formula & symmetry & system & method & remark & net moment [μB per atom] & experiment \\
\hline
AgTl2VCl6 & - & slab cut parallel to the (10-10) plane, thickness t ≈ 12 Å (ordered-cell indices) & r2SCAN meta-GGA & - & 0.20 & - \\
L21 TaCo2Al & - & - & GGA-PBEsol & - & 0.49 & saturation moment per atom 0.375 μB \\
RbBe2CrF8 & R-3 & - & r2SCAN+U & - & 0.25 & - \\
AgNb2O6 & #71 & - & r2SCAN meta-GGA & - & 0.00 & - \\
HfZrIrCo & #216 & - & GGA-PBEsol & not the ground state & 0.26 & - \\
Rb2Pu2ZrS6 & #12 & - & r2SCAN+rVV10 & - & 0.00 & - \\
NbSCl & #164 & - & HSE06+D3 & - & 0.00 & - \\
CdTa2F12 & #2 & - & r2SCAN+rVV10 & - & 0.00 & - \\